Experimental results

Q: What conventional cell volume has been measured for HfSe2 (P-3m1, 3 atoms per cell)?
A: 74.7 Å³, or 24.90 Å³ per atom.

Task: give the experimental result for U2Co3O8 (Pmn21, Z = 2, diffraction).
Answer: conventional cell volume 323.7 Å³, or 12.45 Å³ per atom